Calculated properties

Formula & Space group & measured & Method & Result \\
\hline
AuTa & Cmme, #67 & - & mBEEF & formation enthalpy -0.14 eV/atom \\
AuRbO & I4/mmm, #139 & - & r2SCAN shifted to the HSE06 gap & long-wavelength refractive index 1.98; electronic part of the relative permittivity (ε_el) 3.92; optical constant n at 589 nm 2.06; long-wavelength refractive-index anisotropy 0.175; birefringence Δn at 589 nm 0.213; Abbe no. 17 \\
Rh12Ce4Si & Im-3m, #229 & - & r2SCAN & shear elastic modulus 36.4 GPa; Young's modulus (Y) 103 GPa; Poisson ratio 0.41; density 10.8 g/cm^3; bulk modulus under hydrostatic loading 184 GPa; elastic anisotropy (universal index) 0.29 \\
NiAs-type CrSb & P63/mmc & volume 19.88 Å³/atom (diffraction) & revTPSS & atomic volume 19.9 Å^3/atom \\